Computed values

r²SCAN run on Sc2Zn3Ge3 (Pmmm, orthorhombic) finished: real part of the dielectric function at 633 nm = -8.9, ε″(633 nm) = 30
r²SCAN run on Nb5WMo6 (Immm, orthorhombic) finished: average QTAIM atomic volume of Nb = 14.8 Å3, average QTAIM atomic volume of W = 18.0 Å3, average QTAIM atomic volume of Mo = 17.7 Å3
r2SCAN+rVV10 run on Tl(0001)/X2 oxyorthosilicate-structured Y2SiO5(001) interface (remark: this method failed a lab check: a work of adhesion's change between two substrates) finished: work of separation W_sep = 0.64 J/m², interfacial work of adhesion (bounded above by 2γ of the metal) = 0.64 J/m², Young contact angle θY = 69 deg
r²SCAN run on LiNb3O8 (Cm, monoclinic) finished: electron Fröhlich coupling constant = 6.05, effective LO phonon energy ħω_LO = 83 meV
r2SCAN+rVV10 run on Pmc21 ScAlN2(100) [wurtzite (11-20)] on P63/mmc MoSe2(0001) finished: work of separation W_sep = 0.552 J/m², shortest interatomic distance across the interface = 3.02 Å, interface dipole Δ = -0.833 eV
r2SCAN+rVV10 with HSE06 band edges run on Ba3S4I2 (C2/c, monoclinic), Ba vacancy, Wyckoff position 4e at (0, 0.18, 0.25), chemical potentials fixed by the host's decomposition products (remark: further charges may be stable) finished: formation energy with the Fermi level at midgap = 0.83 eV
WC run on La3IrNi2Pb3 (P-62m, hexagonal), biaxially strained by -2.25% in the (0001) plane finished: density of states within about 0.2 eV of the Fermi energy = 0.533 states/eV per atom
DD-RSH-CAM run on RbDyS2 (R-3m, rhombohedral), H at an interstitial site (remark: 4f levels left out) finished: (+/-) charge transition level above the VBM = 2.61 eV, (+/-) charge transition level below the CBM = 1.33 eV
GGA-PBEsol run on Ta4RhSn (I422, tetragonal) finished: atomic volume = 17.9 Å³/atom
r²SCAN run on MgPd5As (P4/mmm) finished: average Bader charge of Mg = 1.62 e, average Bader charge of Pd = -0.36 e, average Bader charge of As = 0.20 e
r²SCAN run on Rh5Te8 (P-3m1) finished: reflectivity for light of wavelength 450 nm = 54 %, reflectivity for light of wavelength 550 nm = 50 %, reflectivity for light of wavelength 633 nm = 53 %, reflectivity for light of wavelength 650 nm = 54 %
MACE-MPA-0 (machine-learned potential) run on YPdAsP (P4/nmm, tetragonal) finished: atomic volume = 18.9 Å³/atom
DFT-LDA run on Cu2InGaSe4 (I-4) finished: mixing energy relative to CuGaSe2 and CuInSe2 in the I-42d structure = 3.291 meV atom⁻¹
r2SCAN with independent particles and G0W0's gap, at long wavelengths run on ZrMo6S8 (P1, triclinic), gap: G0W0, wavelength: 589, thickness: 100 finished: static refractive index in the independent-particle approximation = 4.23, independent-particle birefringence Δn in the long-wavelength limit = 0.282
r2SCAN with HSE06 band edges run on SrTiO3 (Imma), O vacancy, site 8g at 0.25 0.51 0.25, in the growth that favours it most (remark: further charges may be stable; By its imaginary polar vibration the perfect crystal would distort at 0 K, and these numbers are for the undistorted form) finished: formation energy with the Fermi level at midgap = -3.06 eV
r²SCAN run on ZrAgAu (P-6m2, hexagonal) finished: real part of the dielectric function at 633 nm = -4.6, ε″(633 nm) = 31
r²SCAN run on Nb3V2Rh (Cmmm, orthorhombic) finished: maximum ρλ over the transport axes = 17.3 ×10⁻¹⁶ Ω m²
r²SCAN run on Ag2AlS3 (Imm2, orthorhombic) finished: 4d orbital population per Ag atom (occupied states) = 9.7, Ag 4d-band center vs. EF (occupied states) = -3.36 eV, 3p orbital population per Al atom (occupied states) = 1.6, 3p orbital population per S atom (occupied states) = 4.8, S 3p-band center vs. EF (occupied states) = -2.95 eV
r2SCAN+rVV10 run on ZrRh3(111)/Y2Si2O7(110) interface (remark: this method failed a lab check: work of separation) finished: work of separation W_sep = 1.55 J/m²
rMS-RPBEl run on HfIrRhNi (Pmmm, orthorhombic), neutral antisite Ni on the Ir sublattice, 32 atoms per supercell finished: density of states within about 0.4 eV of the Fermi energy = 0.797 states/eV per atom
r²SCAN run on Fe7O8 (R3m) (remark: the magnetic order is undecided) finished: site magnetic moment (max.) = 3.74 μB, magnetic polarization J = 0.00 T, absolute value of the spin polarization at EF = 0.00 %, FM stabilisation energy against the most favourable competing order = -3 meV per magnetic atom
r2SCAN + spin-orbit coupling run on TlPbSeCl (R3m, rhombohedral) finished: spin splitting of the valence band = 37 meV, spin-splitting coefficient αVB = 0.64 eV Å, spin splitting of the conduction band = 79 meV, spin-splitting coefficient αCB = 1.3 eV Å
HSE run on 1T-TiTe2 (P-3m1, trigonal) finished: calculated Eg = 0.00 eV; vs measured: band gap 0 eV (metallic, no gap)
r²SCAN run on CaFe2O4-type BaHo2O4, at 600 kelvin finished: median free path of the heat carriers = 18 nm, median velocity of the phonons responsible for heat conduction = 2.5 km/s, median relaxation time of heat-carrying phonons = 6.4 ps
r²SCAN run on Sr3Ta6Si4O26 (P-62m, hexagonal) finished: elastic shear modulus = 77.2 GPa, Young's modulus = 182 GPa, Poisson's ratio ν = 0.18, mass density = 5.91 g/cc, B = 93.9 GPa, universal elastic anisotropy (AU) = 0.39
HSE06+BSE run on SrPbSO6 (P312, trigonal), fixed SrGeSO6 cell finished: lowest direct exciton binding energy = 0.627 eV, lowest bright exciton energy = 4.013 eV, n at 589 nm including e–h interaction = 1.949
r2SCAN+rVV10 run on ZnGaAlTeSe3 (P1, triclinic), at 300 kelvin finished: κL along a in a single 100 nm grain = 3.6 W m⁻¹ K⁻¹, b-axis lattice thermal conductivity of a single 100 nm grain = 3.6 W m⁻¹ K⁻¹, lattice thermal conductivity along the c axis within a single 100 nm grain = 4.4 W m⁻¹ K⁻¹
r²SCAN run on Tl2Ni2NpS4 (C2/m, monoclinic) finished: formation energy relative to the convex hull = 34 meV atom⁻¹, crystal binding energy relative to isolated atoms = 4.21 eV atom⁻¹, mass density = 7.38 g/cc, heat of formation with spin-orbit effects included = -0.874 eV atom⁻¹
r2SCAN+rVV10 run on Ba2RhInN (P4/mmm, tetragonal) finished: calculated Eg = 0.00 eV
r²SCAN run on LaZn2As2 (P-3m1, trigonal) finished: reflectivity for light of wavelength 450 nm = 44 %, reflectivity for light of wavelength 550 nm = 41 %, reflectivity for light of wavelength 633 nm = 39 %, reflectivity for light of wavelength 650 nm = 36 %
r2SCAN with HSE06's shift run on a-SiC (ρ = 2.487 g/cm³) (remark: a learned potential made the glass; this method failed a lab check: refractive index) finished: refractive index at a wavelength of 633 nm = 2.856
r²SCAN run on Ag5BiO4 (P21/c, monoclinic) finished: B = 53.8 GPa